Computed values

HoNiAl2 (Cmcm) by r2SCAN => formation energy -0.7 eV per atom
K₃NbO₆ (No. 42) by r2SCAN+rVV10 => density 3.10 g cm⁻³, crystal binding energy relative to isolated atoms 4.58 eV per atom
NbYB₄ (No. 55) by r2SCAN => volume 11 Å3/atom
wurtzite zinc oxide, P = 6 GPa by PBEsol => electron effective mass m* 0.15 m0 [experiment: ZnO (wurtzite, P63mc) at ambient pressure: electron mass 0.27 m_e]
SiHI2F (P21/m) by r2SCAN+D4 => density 3.37 g cm⁻³
Cd(SCN)2 (P21/c) by r2SCAN (remark: without LO-TO splitting) => ω_max(Γ) 2165 cm-1
hexagonal zinc sulfide, [0001] axis strained uniaxially by +1% by Stillinger-Weber (force field) (remark: without LO-TO splitting) => ω_max(Γ) 473 cm-1 [experiment: unstrained ZnS (F-43m): highest zone-centre phonon 278 cm⁻¹ (at 16 K, by Raman scattering)]
CsCoCrCl6 (F-43m), transition: Curie by r2SCAN+U fit to orders => paramagnetic Curie temperature θp by total-energy mapping of magnetic orders 224 K, magnon bandwidth W from a fit to the energies of magnetic configurations 82 meV, spin stiffness D (fit to magnetic orderings) 145 meV Å²
strontium thioaluminate (SrAl₂S₄) (No. 122) by r2SCAN => density 2.70 g cm⁻³, formation energy with respect to competing phases 93 meV/atom, crystal binding energy relative to isolated atoms 4.58 eV per atom
antifluorite sodium sulfide, P = 1.5 GPa by HSE06 => theoretical Eg 3.7 eV
NiDy₂As₂ (No. 194) by PBEsol, quasi-harmonic to first order => PBEsol mean coefficient of linear thermal expansion (CLTE) between 300 and 1000 K 8.1 ppm/°C, PBEsol coefficient of linear thermal expansion (CLTE) at 300 K, averaged over the three axes 7.7 ppm/°C, average Grüneisen parameter at 300 K (PBEsol) 1.18, isochoric thermal pressure coefficient at 300 K calculated with the PBEsol functional 2.37 MPa/K
PaCl4 (I41/amd) by r2SCAN+rVV10 => largest atomic magnetic moment 0.92 μB, μ_0M_s 0.00 T, min(E_non-FM) − EFM -3 meV per magnetic atom
wurtzite beryllium telluride by PBEsol => εs 8
Cs2PbCrCl6 (C2/c) by r2SCAN+U+rVV10 => density 4.05 g cm⁻³, formation energy with respect to competing phases 15 meV/atom
Mo₃W₃Rb₂S₆ (No. 174) by r2SCAN => formation energy -0.8 eV per atom
AgBeP (P4/nmm) by PBE => volume 15 Å3/atom
GdRbF₄ (No. 174) by PBE => largest atomic magnetic moment 6.85 μB, μ_0M_s 0.86 T, min(E_non-FM) − EFM 0.0 meV per magnetic atom
yuanjiangite (SnAu), (112̄0)-plane biaxial strain: +1.6% by PBEsol => volume 23 Å3/atom [experiment: unstrained SnAu (P63/mmc): volume 22.35 Å³/atom (diffraction)]
cubic strontium titanate (No. 221), [110] axis strained uniaxially by +1% by PBEsol => volume 12 Å3/atom [experiment: unstrained SrTiO3 (Pm-3m): volume 11.91 Å³/atom (diffraction)]
NiPdCoFe (No. 47) by PW91 => net magnetic moment μ 1.4 μB/atom [experiment: Fe0.25Co0.25Ni0.25Pd0.25 (alloy, Fm-3m): saturation moment per atom 1.478 μB (magnetization isotherm at 50 K)]
Ga₂Cr (No. 191) by PBE => density 6.86 g cm⁻³, formation energy with respect to competing phases 259 meV/atom, crystal binding energy relative to isolated atoms 2.99 eV per atom, density of states at the Fermi level 0.31 per eV per atom
LuTlRb₂F₆ (No. 14) by HSE06 => theoretical Eg 6.4 eV
HgLi (No. 221), with the lattice vectors of LiPb by MS2 => density of states N(E) averaged over approximately EF ± 0.2 eV 0.353 states/eV per atom, ⟨vF⟩ 10.84 10⁵ m/s
AlGeSbO₆ (No. 102) by r2SCAN => net magnetic moment μ 0.0 μB/atom